First-principles data

When MgZrAg (P4/nmm) is calculated with r2SCAN (remark: metallic, and in good metals electrons carry most of the heat), the electronic thermal conductivity by Wiedemann Franz at 300 K is 71 W/(m K), the bulk over shear modulus is 1.75, the longitudinal sound speed is 4.63 km/s, the transverse sound speed is 2.64 km/s, the mean sound speed is 2.93 km/s, the Debye temperature is 319 K and the minimum lattice thermal conductivity is 0.74 W/(m K).
We ran r2SCAN on Zr4Ru (I4/m) and found that its elastic constant (C16) is 15.1 GPa.
We ran r2SCAN on ScZrN2 (P4/mmm) and found that its energy given off on taking up solid Cu is 0.00 eV per Cu atom and its mass that the first step takes up as Cu is 0.0 %.
We ran r²SCAN with HSE06 band edges on Sb on Ge's site in diamond-cubic Ge (Fd-3m) (in the growth that favours it most) (remark: further charges may be stable) and found that its formation energy with Fermi level at valence band top (charge +1) is 0.39 eV, its formation energy with Fermi level at valence band top (charge 0) is 1.16 eV and its formation energy with Fermi level at valence band top (charge -1) is 2.57 eV.
When n-type carriers in MgBe2Se3 (Cc) is calculated with HSE06 + spin-orbit coupling, the Seebeck coefficient at 300 K (doping 1e+18 per cm³) is -371 μV/K, the Seebeck coefficient at 300 K (doping 1e+19 per cm³) is -184 μV/K and the Seebeck coefficient at 300 K (doping 1e+20 per cm³) is -68 μV/K.
We ran r²SCAN+U and HSE06 on K2NaMnO4 (Fddd) and found that its highest polar longitudinal frequency is 863 cm-1.
We ran r2SCAN on PtNi3 (R-3m) and found that its volume is 12.2 Å³ per atom.
We ran an estimate of Ce³⁺'s light (PBEsol ΔSCF and a learned potential's force constants) on Gd3Al4Si2O4N7 (P4bm) and found that its estimated Stokes shift of Ce³⁺ is 0.29 eV and its estimated width of each of Ce³⁺'s two emission bands at 300 K is 233 meV.